First-principles data

crystal & symmetry & case & theory & remark & result & observed \\
\hline
Cu2NiHf3 & Cmmm & - & r2SCAN & - & D(E_F) with spin-orbit interaction 1.03 per eV per atom; cohesive energy E_c including the spin-orbit interaction 5.26 eV atom⁻¹ & - \\
Ca2RhGa2 & C2/m & - & r2SCAN & - & unscreened intraband plasma energy 3.06 eV; lowest principal unscreened plasma frequency 1.95 eV; lowest bulk plasmon energy 12.65 eV; plasmonic quality factor −ε_1/ε_2 at 633 nm 0.31; absorptance averaged over the solar spectrum in the opaque limit 41 %; visible light transmittance of a 10 nm film 32 % & - \\
Sr2Pd3Ag & R-3m & - & r2SCAN & - & bulk modulus B_0 81 GPa & - \\
RhHf2N2 & I4/mmm & - & r2SCAN & - & average Bader volume of Rh 17.9 Å³; average Bader volume of Hf 10.9 Å³; average Bader volume of N 10.8 Å³ & - \\
ordered W0.5Mo0.5S2 & Cmm2 & Mo-site Nb (NbMo), Δμ at the growth limit of lowest defect ΔH_f & r2SCAN+rVV10 with HSE06 band edges & - & E_form (E_F at midgap) -0.43 eV & - \\
B2 TcV & - & - & revTPSS & - & cell volume per atom 13.4 A^3/atom & volume = 13.77 Å³/atom (diffraction) \\
LaCo2B2 & I4/mmm & - & PBEsol & - & electronic density of states near the Fermi level (within about 0.2 eV) 0.437 states/eV per atom & - \\
V2AtCl5 & Pm & - & r2SCAN+U+rVV10 shifted to the HSE06 gap & - & n(0) 2.10; ε_∞ 4.40; refractive index n (λ = 589 nm) 2.57; static electronic birefringence 0.253; optical anisotropy Δn (589 nm) 0.824; direct absorption onset at α = 1 μm⁻¹ 2.06 eV & - \\
ZrOTe & P4/nmm & holes & r2SCAN + SOC & The undoped crystal's own electrons and holes change the coefficient by 10 μV/K or more up to 10¹⁸ per cm³ at 600 K and up to 10¹⁹ at 900 K, and the second set's often at heavier doping and lower temperature too. Those values hang on the gap, and on giving electrons and holes the same relaxation time. r2SCAN usually makes a gap too narrow. HSE06 gives these bands a gap of 1.04 eV & thermopower S with 1e+18 carriers/cm³ at 600 K 520 μV/K; thermopower S with 1e+19 carriers/cm³ at 600 K 383 μV/K; thermopower S with 1e+20 carriers/cm³ at 600 K 218 μV/K; thermopower S with 1e+21 carriers/cm³ at 600 K 97 μV/K & - \\
TlCdN3O6 & R3 & vacant Cd site (VCd) & r2SCAN with HSE06 band edges & further charges may be stable & no. of unpaired electrons for defect charge -1 1; no. of unpaired electrons for defect charge -2 0.00 & - \\
NiTiP & Pnma & - & r2SCAN & - & perceptual lightness L* 76; CIE a* -1; CIELAB b* 4; CIELAB chroma 4 & - \\
Ag3SbSe2S2 & C2 & Ag-site Sr (SrAg), under growth conditions most conducive to the defect, on the 2a site at (0, 0, 0) & r2SCAN+rVV10 with HSE06 band edges & further charges may be stable & E_form (E_F at midgap) 1.13 eV & - \\
In3Hf4Y2N3 & C2/c & - & r2SCAN & - & Y 4d contribution to N(E_F) in states per eV per Y atom 0.45; Hf 5d contribution to N(E_F) in states per eV per Hf atom 0.46; In 5s contribution to N(E_F) in states per eV per In atom 0.035; In 5p contribution to N(E_F) in states per eV per In atom 0.16; N 2p contribution to N(E_F) in states per eV per N atom 0.053 & - \\
rock-salt InTe (100)/tetragonal Mo5Si3 (100) & - & - & r2SCAN+rVV10 & - & work of separation (WoS) 1.95 J/m^2; smallest cross-interface atomic separation 2.71 angstrom; Φ(film) − Φ(substrate) 0.110 eV & - \\
Pd3MgAs & Pnma & - & Meep, on r2SCAN+rVV10 & - & dense-line contrast of the mask 95.7 %; two-pitch best-focus delta of the mask 9.1 nm & - \\
Al2GeSe & I-42d & - & derived from G0W0 from HSE06 & - & G₀W₀ quasiparticle gap opening relative to HSE06 0.42 eV & - \\
PbBaI4 & C2/m & - & r2SCAN+rVV10 & - & E_f -1.35 eV atom⁻¹ & - \\
Au4Sc3Y & R-3m & - & r2SCAN & - & ħω_p 4.12 eV; √⟨v_F²⟩ 4.88 ×10⁵ m/s; ρλ 15.0 ×10⁻¹⁶ Ω m²; minimum plasma frequency 4.05 eV; plasma frequency along the direction where it is highest 4.15 eV; resistivity × MFP along the best axis 14.9 ×10⁻¹⁶ Ω m² & - \\
CuGaSeS & I212121 & Cu vacancy, in the growth that favours it most & r2SCAN with HSE06 band edges & - & defect formation energy at the valence band maximum (q = 0) 0.56 eV; defect formation energy at the valence band maximum (q = -1) 0.62 eV & - \\
Ga12NiSc4 & Im-3m & - & r2SCAN & - & absorptive part of the interband relative permittivity at 3 eV 19; absorptive part of the interband relative permittivity at 5 eV 10 & - \\
Ca4BaSi3 & P4/mmm & - & r2SCAN & - & Ba 5d contribution to N(E_F) in states per eV per Ba atom 0.28; Ca 3d contribution to N(E_F) in states per eV per Ca atom 0.39; Si 3p contribution to N(E_F) in states per eV per Si atom 0.47 & - \\
glassy Zr0.72Si0.21Al0.07O1.965 & - & - & r2SCAN+rVV10 & a learned potential made the glass & average BEC of Al 3.06 e; average BEC of O -2.34 e; average BEC of Si 3.55 e; average BEC of Zr 5.05 e & - \\
NiFe2 & P-3m1 & - & r2SCAN & - & total magnetic moment per atom 2.13 μB per atom & - \\
SnYLa2C & P4/mmm & - & r2SCAN & - & 5d orbital population per La atom (occupied states) 2.1; 4f orbital population per La atom (occupied states) 0.2; normalized first moment of the occupied La 4f projected density of states about E_F -1.65 eV; 4d orbital population per Y atom (occupied states) 1.8; 5s orbital population per Sn atom (occupied states) 1.4; normalized first moment of the occupied Sn 5s projected density of states about E_F -7.24 eV & - \\
wurtzite ZnO & P63mc & -1.2% biaxial strain in the (10-10) plane & PBEsol & - & minimum optical phonon frequency ω_min at the Γ point (imaginary modes negative) 86.11 cm-1 & - \\
Cr2VC2(0 1 1) & Cmcm & - & r2SCAN & - & work function φ 3.96 eV & - \\
PbHfF6 & Cmme & - & r2SCAN & - & E_f -3.54 eV atom⁻¹ & - \\
Sc6CuI10 & P-1 & - & r2SCAN+rVV10 & - & D(E_F) with spin-orbit interaction 0.50 per eV per atom & - \\
WTa2Hf3N6 & P3m1 & - & optB88-vdW & - & electronic density of states near the Fermi level (within about 0.4 eV) 0.322 states/eV per atom & - \\
SnCaO2S(1 1 0) & P4mm & terminated by a half layer of O, with CaSnS beneath & r2SCAN & - & occupied surface-state energy relative to the VBM 0.48 eV; direction-averaged surface stress (tensile positive) -0.3 N/m & - \\
WNa4O5 & P-1 & - & r2SCAN & - & crystallographic density D_x 4.98 g/cm^3; formation energy with respect to competing phases -131 meV atom⁻¹; cohesive energy per atom 4.82 eV atom⁻¹ & - \\
Th6As2P3S & C2/m & - & r2SCAN+rVV10 & - & Th 6d contribution to N(E_F) in states per eV per Th atom 0.57; Th 5f contribution to N(E_F) in states per eV per Th atom 0.36; As 4s contribution to N(E_F) in states per eV per As atom 0.003; As 4p contribution to N(E_F) in states per eV per As atom 0.091; P 3p contribution to N(E_F) in states per eV per P atom 0.077; S 3p contribution to N(E_F) in states per eV per S atom 0.047 & - \\